DFT-r2SCAN predicts that BaTiOF4 (Pbcm) has an average volume per atom of 14.0 Å^3/atom. Experimentally, BaTiOF4 (Pbcm) has a volume of 14.02 Å³/atom (diffraction).
DFT-PBEsol gives Nb5Mo (C2/m) an average volume per atom of 17.1 Å^3/atom.
DFT-r2SCAN predicts that Li6CdGe3Te2Se4S4 (C2) has an average volume per atom of 23.9 Å^3/atom.
rVV10 gives C5H6N2O4 (P-1) ((010) plane strained biaxially by +3%) an average volume per atom of 9.7 Å^3/atom. In experiments on unstrained C5H6N2O4 (P-1), the volume is 9.88 Å³/atom (293 K, diffraction).
DFT-r2SCAN predicts that a random alloy of Bi1.5Sb0.5MgO6 (P42/mnm) has an average volume per atom of 12.3 Å^3/atom.
DFT-r2SCAN gives Pb5STe4 (R-3m) (+0.75% biaxial strain in the (11-20) plane) an average volume per atom of 33.4 Å^3/atom.
DFT-HSE06 predicts that half-Heusler TiNiGe (+0.8% strain applied along the [111] axis) has an average volume per atom of 14.7 Å^3/atom.
DFT-r2SCAN gives wolframite-type NiMoO4 (P2/c) an average volume per atom of 10.5 Å^3/atom.
DFT-HSE06 predicts that BaCdAu2Ag (F222) has an average volume per atom of 25.4 Å^3/atom.
PET-OMAD-S (machine-learned potential) predicts that W4Al3 (I4/mmm) has an average volume per atom of 15.2 Å^3/atom.
DFT-HSE06 gives Ti6IrPd (I4/mmm) an average volume per atom of 15.9 Å^3/atom.
optB86b-vdW gives Ga6P2As3Sb (P3m1) an average volume per atom of 23.2 Å^3/atom.
r2SCAN+rVV10 predicts that K2PaNp2S6 (C2/m) has an average volume per atom of 29.2 Å^3/atom.
r2SCAN+rVV10 predicts that C14H6Cl2CuN2O8 (P-1) has an average volume per atom of 12.0 Å^3/atom.
DFT-r2SCAN gives Sc4Au3Ge (R-3m) an average volume per atom of 19.3 Å^3/atom.
DFT-r2SCAN gives MgHfWO6 (R3) an average volume per atom of 12.3 Å^3/atom.